Simulation summary

With VASP (PBEsol with hybrid band edges), we obtain for SnS, doped with 10^19.7 cm⁻³ Na, grown at 500 °C with anion share 1 (remark: in holes, at the solubility limit) a log10 of the doping limit per cm³ of 20.23.
With PBEsol+DMFT at 600 K, paramagnetic, we obtain for Rb2NiPdF6 [P4/mmm] (double counting: following, kelvin: 600) a paramagnet's gap by DMFT of 3.7 eV, a paramagnet's largest lasting local moment along one axis by DMFT of 1.9 μB and a largest instantaneous local moment along one axis by DMFT of 1.95 μB.
With PW91, we obtain for Ag (ε_biax = -2% in the (001) plane) a density of states within about 0.2 eV of the Fermi level of 0.260 states/eV per atom, a mean Fermi velocity of 14.29 10⁵ m/s, a Drude plasma energy (mean over directions) of 9.294 eV, a Drude plasma energy (in the basal plane) of 9.290 eV, a Drude plasma energy (along c) of 9.304 eV and a resistivity times mean free path, ρλ (mean over directions) of 8.308 10⁻¹⁶ Ω m². Experimentally, unstrained Ag (Fm-3m) has a plasma energy of 9.2 eV (Drude fit with constant interband permittivity), a plasma energy of 9.01 eV (from infrared optical properties) and a plasma energy of 9.12 eV (Drude model).
With PW91, we obtain for EuGe2 [P6/mmm] a largest spin moment on one atom of 7.000 μB.
With r2SCAN, we obtain for YFe2H3 [R-3m] a formation energy of -0.22 eV/atom.
With r2SCAN, we obtain for Cs2Pt3CdTl4 [P63/mmc] a net magnetic moment of 0.00 μB/atom.
Calculations on Tm2Cd6Zn [P6/mmm] with r2SCAN yield a density of 9.00 g/cm³, an energy above competing phases of 60 meV/atom and a states at Fermi level of 0.32 per eV per atom.
With r2SCAN0, we obtain for CdHgSeTe [R3m] a calculated smallest direct gap of 1.268 eV.